DFT results

With DFT (r2SCAN), we obtain for Co2CrGe (space group Fm-3m) an unscreened intraband plasma energy of 3.32 eV, a lowest bulk plasmon energy of 18.27 eV, a solar absorptivity of the opaque material of 50 %, a visible transmittance T<sub>vis</sub> at a film thickness of 10 nm of 18 % and an average imaginary part of the interband relative permittivity (800–2500 nm) of 18.
With DFT (r2SCAN), we obtain for Sr2Cu6P5 (space group I4/mmm) an unscreened intraband plasma energy of 3.07 eV, a lowest bare plasma energy over all polarisations of 2.68 eV, a lowest bulk plasmon energy of 16.53 eV, a solar absorptivity of the opaque material of 58 %, a visible transmittance T<sub>vis</sub> at a film thickness of 10 nm of 33 % and a spectral width of the hyperbolic regime of 0.00 eV.
Calculations on YbAg<sub>2</sub>Se<sub>2</sub> (space group P-3m1) with DFT (r2SCAN) yield an unscreened intraband plasma energy of 0.48 eV, a lowest bare plasma energy over all polarisations of 0.41 eV, a lowest bulk plasmon energy of 10.23 eV, a solar absorptivity of the opaque material of 75 %, a visible transmittance T<sub>vis</sub> at a film thickness of 10 nm of 67 % and a spectral width of the hyperbolic regime of 0.00 eV.
Calculations on Ni<sub>2</sub>Zn<sub>3</sub>Si (space group Fd-3m) with DFT (r2SCAN) yield an unscreened intraband plasma energy of 4.94 eV, a lowest bulk plasmon energy of 16.86 eV, a solar absorptivity of the opaque material of 40 %, a visible transmittance T<sub>vis</sub> at a film thickness of 10 nm of 17 % and an average imaginary part of the interband relative permittivity (800–2500 nm) of 19.
With DFT (r2SCAN), we obtain for Ti<sub>2</sub>V<sub>3</sub>Ru (space group R-3m) an unscreened intraband plasma energy of 3.41 eV, a lowest bare plasma energy over all polarisations of 3.28 eV, a lowest bulk plasmon energy of 10.83 eV, a Q<sub>LSP</sub> (−ε′/ε″) at 633 nm of 0.31, a solar absorptivity of the opaque material of 36 % and a visible transmittance T<sub>vis</sub> at a film thickness of 10 nm of 16 %.
Calculations on Rh<sub>2</sub>AgZn<sub>3</sub> (space group Cmmm) with DFT (r2SCAN) yield an unscreened intraband plasma energy of 4.77 eV, a lowest bare plasma energy over all polarisations of 4.41 eV, a lowest bulk plasmon energy of 12.93 eV, a Q<sub>LSP</sub> (−ε′/ε″) at 633 nm of 0.17, a solar absorptivity of the opaque material of 42 % and a visible transmittance T<sub>vis</sub> at a film thickness of 10 nm of 27 %.
Experiment gives NbN (Fm-3m) a plasma energy of 9.15 eV (film, Drude-Lorentz fit to a published dielectric function). Calculations on hexagonal epsilon-niobium nitride with DFT (r2SCAN) yield an unscreened intraband plasma energy of 2.44 eV, a lowest bulk plasmon energy of 14.83 eV, a solar absorptivity of the opaque material of 56 %, a visible transmittance T<sub>vis</sub> at a film thickness of 10 nm of 19 %, a spectral width of the hyperbolic regime of 0.00 eV and an average imaginary part of the interband relative permittivity (800–2500 nm) of 5.0.
Calculations on In<sub>4</sub>Ga<sub>4</sub>Sn (space group I4/mmm) with DFT (r2SCAN) yield an unscreened intraband plasma energy of 9.71 eV, a lowest bare plasma energy over all polarisations of 9.60 eV, a lowest bulk plasmon energy of 12.22 eV, a Q<sub>LSP</sub> (−ε′/ε″) at 633 nm of 2.3, a solar absorptivity of the opaque material of 11 % and a visible transmittance T<sub>vis</sub> at a film thickness of 10 nm of 11 %.
Calculations on TiIr (space group Cmcm) with DFT (r2SCAN) yield an unscreened intraband plasma energy of 2.17 eV, a lowest bare plasma energy over all polarisations of 0.88 eV, a lowest bulk plasmon energy of 13.08 eV, a solar absorptivity of the opaque material of 43 %, a visible transmittance T<sub>vis</sub> at a film thickness of 10 nm of 15 % and a spectral width of the hyperbolic regime of 0.00 eV.
With DFT (r2SCAN), we obtain for Nb<sub>4</sub>AuGaC<sub>2</sub> (space group P-6m2) an unscreened intraband plasma energy of 3.74 eV, a lowest bare plasma energy over all polarisations of 1.69 eV, a lowest bulk plasmon energy of 17.38 eV, a Q<sub>LSP</sub> (−ε′/ε″) at 633 nm of 0.02, a solar absorptivity of the opaque material of 43 % and a visible transmittance T<sub>vis</sub> at a film thickness of 10 nm of 24 %.
Calculations on ZrMnCo2Ir2Al2 (space group P-4m2) with DFT (r2SCAN) yield an unscreened intraband plasma energy of 2.16 eV, a lowest bare plasma energy over all polarisations of 1.71 eV, a lowest bulk plasmon energy of 18.64 eV, a solar absorptivity of the opaque material of 50 %, a visible transmittance T<sub>vis</sub> at a film thickness of 10 nm of 19 % and a spectral width of the hyperbolic regime of 0.00 eV.
Calculations on Sc<sub>2</sub>In<sub>3</sub> (space group Fdd2) with DFT (r2SCAN) yield an unscreened intraband plasma energy of 3.08 eV, a lowest bare plasma energy over all polarisations of 2.60 eV, a lowest bulk plasmon energy of 12.52 eV, a Q<sub>LSP</sub> (−ε′/ε″) at 633 nm of 0.07, a solar absorptivity of the opaque material of 42 % and a visible transmittance T<sub>vis</sub> at a film thickness of 10 nm of 27 %.
With r2SCAN+rVV10, we obtain for Sr<sub>4</sub>Sn<sub>2</sub>Bi<sub>5</sub> (space group P2/m) an unscreened intraband plasma energy of 3.99 eV, a lowest bare plasma energy over all polarisations of 3.39 eV, a lowest bulk plasmon energy of 11.32 eV, a Q<sub>LSP</sub> (−ε′/ε″) at 633 nm of 0.52, a solar absorptivity of the opaque material of 43 % and a visible transmittance T<sub>vis</sub> at a film thickness of 10 nm of 39 %.
With DFT (r2SCAN), we obtain for MgRh<sub>5</sub>Ga<sub>4</sub> (space group P4/mmm) an unscreened intraband plasma energy of 4.39 eV, a lowest bare plasma energy over all polarisations of 3.63 eV, a lowest bulk plasmon energy of 19.19 eV, a solar absorptivity of the opaque material of 47 %, a visible transmittance T<sub>vis</sub> at a film thickness of 10 nm of 25 % and a spectral width of the hyperbolic regime of 0.00 eV.
Calculations on ScHfFe<sub>4</sub> (space group F-43m) with DFT (r2SCAN) yield an unscreened intraband plasma energy of 3.33 eV, a lowest bulk plasmon energy of 17.03 eV, a Q<sub>LSP</sub> (−ε′/ε″) at 633 nm of 0.06, a solar absorptivity of the opaque material of 41 %, a visible transmittance T<sub>vis</sub> at a film thickness of 10 nm of 18 % and an average imaginary part of the interband relative permittivity (800–2500 nm) of 41.
With DFT (r2SCAN), we obtain for SrPt<sub>2</sub>SbAs (space group P4/nmm) an unscreened intraband plasma energy of 4.19 eV, a lowest bare plasma energy over all polarisations of 2.27 eV, a lowest bulk plasmon energy of 14.86 eV, a Q<sub>LSP</sub> (−ε′/ε″) at 633 nm of 0.49, a solar absorptivity of the opaque material of 42 % and a visible transmittance T<sub>vis</sub> at a film thickness of 10 nm of 40 %.
With r2SCAN+rVV10, we obtain for rock-salt LuTe (space group Fm-3m) an unscreened intraband plasma energy of 6.21 eV, a lowest bulk plasmon energy of 2.66 eV, an optical transparency window width ΔE above the plasmon of 0.00 eV, a Q<sub>LSP</sub> (−ε′/ε″) at 633 nm of 0.72, a solar absorptivity of the opaque material of 40 % and a visible transmittance T<sub>vis</sub> at a film thickness of 10 nm of 63 %.
Calculations on Ti<sub>6</sub>O<sub>2</sub>N (space group P-31m) with DFT (r2SCAN) yield an unscreened intraband plasma energy of 2.76 eV, a lowest bare plasma energy over all polarisations of 2.69 eV, a solar absorptivity of the opaque material of 47 %, a visible transmittance T<sub>vis</sub> at a film thickness of 10 nm of 23 % and a spectral width of the hyperbolic regime of 0.00 eV.
With DFT (r2SCAN), we obtain for ScNi2In (space group Pmma) an unscreened intraband plasma energy of 4.25 eV, a lowest bare plasma energy over all polarisations of 3.62 eV, a lowest bulk plasmon energy of 12.52 eV, a Q<sub>LSP</sub> (−ε′/ε″) at 633 nm of 0.21, a solar absorptivity of the opaque material of 39 % and a visible transmittance T<sub>vis</sub> at a film thickness of 10 nm of 25 %.
Calculations on Ba<sub>3</sub>Ag<sub>4</sub>Zn<sub>4</sub> (space group Immm) with DFT (r2SCAN) yield an unscreened intraband plasma energy of 3.65 eV, a lowest bare plasma energy over all polarisations of 3.48 eV, a lowest bulk plasmon energy of 7.70 eV, a Q<sub>LSP</sub> (−ε′/ε″) at 633 nm of 1.0, a solar absorptivity of the opaque material of 29 % and a visible transmittance T<sub>vis</sub> at a film thickness of 10 nm of 38 %.
Calculations on Mo<sub>2</sub>P<sub>3</sub> (space group P-6m2) with DFT (r2SCAN) yield an unscreened intraband plasma energy of 2.73 eV, a lowest bare plasma energy over all polarisations of 0.86 eV, a lowest bulk plasmon energy of 9.22 eV, a solar absorptivity of the opaque material of 56 %, a visible transmittance T<sub>vis</sub> at a film thickness of 10 nm of 30 % and a spectral width of the hyperbolic regime of 0.20 eV.
Calculations on Nb<sub>3</sub>Cr<sub>2</sub>Ru (space group P4/mmm) with DFT (r2SCAN) yield an unscreened intraband plasma energy of 5.17 eV, a lowest bare plasma energy over all polarisations of 4.56 eV, a lowest bulk plasmon energy of 10.95 eV, a solar absorptivity of the opaque material of 39 %, a visible transmittance T<sub>vis</sub> at a film thickness of 10 nm of 11 % and a spectral width of the hyperbolic regime of 0.00 eV.
Calculations on Ru<sub>4</sub>Al<sub>3</sub>Si (space group P4/mmm) with DFT (r2SCAN) yield an unscreened intraband plasma energy of 6.95 eV, a lowest bare plasma energy over all polarisations of 5.97 eV, a lowest bulk plasmon energy of 1.99 eV, an optical transparency window width ΔE above the plasmon of 0.00 eV, a Q<sub>LSP</sub> (−ε′/ε″) at 633 nm of 0.12 and a solar absorptivity of the opaque material of 37 %.
Calculations on Mg2AgBi (space group P4/mmm) with DFT (r2SCAN) yield an unscreened intraband plasma energy of 7.40 eV, a lowest bare plasma energy over all polarisations of 6.80 eV, a lowest bulk plasmon energy of 11.69 eV, a Q<sub>LSP</sub> (−ε′/ε″) at 633 nm of 1.1, a solar absorptivity of the opaque material of 21 % and a visible transmittance T<sub>vis</sub> at a film thickness of 10 nm of 21 %.
Calculations on Sr<sub>2</sub>Pd<sub>3</sub>Bi<sub>4</sub> (space group Fmmm) with r2SCAN+rVV10 yield an unscreened intraband plasma energy of 2.93 eV, a lowest bare plasma energy over all polarisations of 2.69 eV, a lowest bulk plasmon energy of 11.11 eV, a solar absorptivity of the opaque material of 47 %, a visible transmittance T<sub>vis</sub> at a film thickness of 10 nm of 28 % and a spectral width of the hyperbolic regime of 0.00 eV.
Calculations on Rh<sub>4</sub>CuAl<sub>3</sub> (space group R-3m) with DFT (r2SCAN) yield an unscreened intraband plasma energy of 5.01 eV, a lowest bare plasma energy over all polarisations of 4.56 eV, a lowest bulk plasmon energy of 20.02 eV, a Q<sub>LSP</sub> (−ε′/ε″) at 633 nm of 0.14, a solar absorptivity of the opaque material of 43 % and a visible transmittance T<sub>vis</sub> at a film thickness of 10 nm of 29 %.
Calculations on NiCuSi (space group P6<sub>3</sub>/mmc) with DFT (r2SCAN) yield an unscreened intraband plasma energy of 6.75 eV, a lowest bare plasma energy over all polarisations of 5.95 eV, a lowest bulk plasmon energy of 19.02 eV, a solar absorptivity of the opaque material of 39 %, a visible transmittance T<sub>vis</sub> at a film thickness of 10 nm of 26 % and a spectral width of the hyperbolic regime of 0.00 eV.
With r2SCAN+rVV10, we obtain for KPd<sub>2</sub>Bi<sub>2</sub> (space group C2/m) an unscreened intraband plasma energy of 3.93 eV, a lowest bare plasma energy over all polarisations of 3.23 eV, a lowest bulk plasmon energy of 10.82 eV, a solar absorptivity of the opaque material of 48 %, a visible transmittance T<sub>vis</sub> at a film thickness of 10 nm of 33 % and a spectral width of the hyperbolic regime of 0.00 eV.
With DFT (r2SCAN), we obtain for Ba2MgZn3Si4 (space group P-4m2) an unscreened intraband plasma energy of 4.32 eV, a lowest bare plasma energy over all polarisations of 1.39 eV, a lowest bulk plasmon energy of 12.49 eV, a solar absorptivity of the opaque material of 48 %, a visible transmittance T<sub>vis</sub> at a film thickness of 10 nm of 24 % and a spectral width of the hyperbolic regime of 0.33 eV.
With DFT (r2SCAN), we obtain for Y<sub>6</sub>PdSe<sub>2</sub>S<sub>3</sub> (space group C2/m) an unscreened intraband plasma energy of 2.74 eV, a lowest bare plasma energy over all polarisations of 2.11 eV, a lowest bulk plasmon energy of 12.61 eV, a Q<sub>LSP</sub> (−ε′/ε″) at 633 nm of 0.72, a solar absorptivity of the opaque material of 46 % and a visible transmittance T<sub>vis</sub> at a film thickness of 10 nm of 58 %.
Calculations on CaIrZnIn (space group C2/m) with DFT (r2SCAN) yield an unscreened intraband plasma energy of 4.16 eV, a lowest bare plasma energy over all polarisations of 2.66 eV, a lowest bulk plasmon energy of 12.50 eV, a Q<sub>LSP</sub> (−ε′/ε″) at 633 nm of 0.28, a solar absorptivity of the opaque material of 40 % and a visible transmittance T<sub>vis</sub> at a film thickness of 10 nm of 29 %.
With DFT (r2SCAN), we obtain for Pt<sub>2</sub>AsTe (space group P-6m2) an unscreened intraband plasma energy of 6.43 eV, a lowest bare plasma energy over all polarisations of 6.05 eV, a lowest bulk plasmon energy of 11.53 eV, a Q<sub>LSP</sub> (−ε′/ε″) at 633 nm of 0.61, a solar absorptivity of the opaque material of 27 % and a visible transmittance T<sub>vis</sub> at a film thickness of 10 nm of 24 %.